Calculations on tetragonal YbZnGaH in P4/nmm, tetragonal with r²SCAN yield a density of 8.50 g/cm³, a cohesive energy of 2.68 eV/atom and a states at Fermi level of 0.572 per eV per atom.
With PET-OMAD-S+D3(BJ) (machine-learned potential), we obtain for a nanosheet of rhombohedral antimony sulfide in R$\bar{3}$m, rhombohedral (layer count 3) a cleavage energy of 0.59 J/m2.
Calculations on cubic niobium monoxide in Pm$\bar{3}$m, cubic with PET-OMAD-S (machine-learned potential) yield a volume of 12.3 Å³/atom. Experimentally, it has a volume of 12.44 Å³/atom (diffraction).
Calculations on rhombohedral CsPd$_3$HgS$_2$ in R$\bar{3}$m, rhombohedral with r²SCAN yield a volume of 27.2 Å³/atom.
Calculations on trigonal Al$_2$PSb in P3m1, trigonal (pressurized to 2 GPa) with r²SCAN+D4 yield a volume of 23.8 Å³/atom.
With r²SCAN, we obtain for monoclinic CsLiFe$_2$S$_4$ in Cm, monoclinic a volume of 28.4 Å³/atom.
With r²SCAN, we obtain for antifluorite sodium selenide in Fm$\bar{3}$m, cubic (spin-unpolarized) a density of 2.66 g/cm³ and a cohesive energy of 2.83 eV/atom. As measured, Na2Se (C1, Fm-3m) has a density of 2.625 g/cm³. As measured, Na2Se (Fm-3m) has a cohesive energy of 2.72 eV per atom (heats of formation).
Calculations on a sheet of InGaSeTe in Cm (1 layer) with LDA yield a cleavage energy of 0.31 J/m2.
With r²SCAN, we obtain for rhombohedral RbAgNb$_2$O$_6$ in R3m, rhombohedral an electronic permittivity of 5.33, a lowest optical vibration of 12 cm⁻¹, a highest vibration at Γ, with the longitudinal shift of 895 cm⁻¹ and a frequency of Ag in step with its own copies of 62 cm⁻¹.
Calculations on ZrTeO4F2 in Pmmm with GGA-PBE yield a volume of 16.5 Å³/atom.
Calculations on orthorhombic LiZn$_2$ in Cmcm, orthorhombic with r²SCAN yield a calculated band gap of 0.00 eV.
With r²SCAN+rVV10, we obtain for the (0001) facet of trigonal HfCu$_2$As$_2$ in P$\bar{3}$m1, trigonal a surface energy of 0.72 J/m2.
Calculations on tetragonal Mg$_4$HgIn in P4/mmm, tetragonal with r²SCAN yield a density of 5.17 g/cm³, an energy above competing phases of 72 meV/atom, a cohesive energy of 1.72 eV/atom and a states at Fermi level of 0.34 per eV per atom.
Calculations on orthorhombic K$_2$CrIr$_3$P$_4$ in C222, orthorhombic with r²SCAN yield a density of 6.76 g/cm³, an energy above competing phases of 14 meV/atom, a cohesive energy of 4.68 eV/atom and a states at Fermi level of 0.24 per eV per atom.
Calculations on orthorhombic Na$_2$PdS$_2$ in Immm, orthorhombic with r²SCAN+rVV10 yield a density of 3.72 g/cm³, an energy above competing phases of 12 meV/atom and a cohesive energy of 3.55 eV/atom.
Calculations on cubic ScRuGe$_2$ in Fm$\bar{3}$m, cubic with r²SCAN+SOC yield a density of states within about 0.2 eV of the Fermi level of 0.503 states/eV per atom and a mean Fermi velocity of 4.545 10⁵ m/s.